Values from experiment

Experiment gives FeWO4 (P2/c, powder) a bulk modulus of 136 GPa.